[HSE] CSi5 in C222, orthorhombic, under biaxial strain of +4.5% in the (010) plane, other dimensions fixed: calculated smallest direct gap = 0.629 eV
[r²SCAN] AuLiK3O4 in C2/c, monoclinic: magnetic moment at the Au site = 0.17 Bohr magnetons
[N12] GaTi2C in R3m, rhombohedral: density of states within about 0.2 eV of the Fermi energy = 0.355 states/eV per atom, Fermi-surface average of v_F = 4.062 10⁵ m/s
[r²SCAN] Pt6Ca2Ge in C2/m, monoclinic: Bader partial charge averaged over Ca sites = 1.42 e, Bader partial charge averaged over Pt sites = -0.58 e, Bader partial charge averaged over Ge sites = 0.64 e
[r²SCAN+U] Y3MoO6 in R-3: shear modulus μ = 61 GPa, modulus of elasticity = 162 GPa
[r²SCAN] GaNi6Ti in P4/mmm, tetragonal: T_Curie = 27 K, mean-field ordering temperature = 32 K, Θ_CW = 32 K, bandwidth of the spin-wave dispersion = 204 meV
[r²SCAN] Np3PS2 in Immm, orthorhombic: E_above_hull = 0.0 meV atom⁻¹, atomization energy per atom = 5.65 eV/atom, formation energy E_f calculated with spin–orbit coupling (SOC) = -1.844 eV/atom
[r²SCAN and r²SCAN+rVV10] SnAgLaTe3 in P2_1/m, monoclinic: max. polar LO freq. = 151 1/cm
[r²SCAN] FeTa2 in I4/mmm, tetragonal: stiffness matrix element C11 = 332 GPa, stiffness matrix element C12 = 133 GPa, stiffness matrix element C13 = 161 GPa, stiffness matrix element C33 = 288 GPa, stiffness matrix element C44 = 95.7 GPa, stiffness matrix element C66 = 72.6 GPa
[LDA] Cu2PtMn in P4/mmm, tetragonal: bulk modulus B = 199 GPa
[r²SCAN] Zn4Si2O7(OH)2 in Cm: bulk modulus B = 70 GPa
[MS2] SnCu2Tl2S4 in Ibam, orthorhombic: unit-cell parameter a = 5.212 Å, cell length b = 11.441 Å, c-axis lattice parameter = 13.620 Å; vs observed: a = 5.379, b = 11.268, c = 13.413 Å (175 K, diffraction, on the paper's own axes)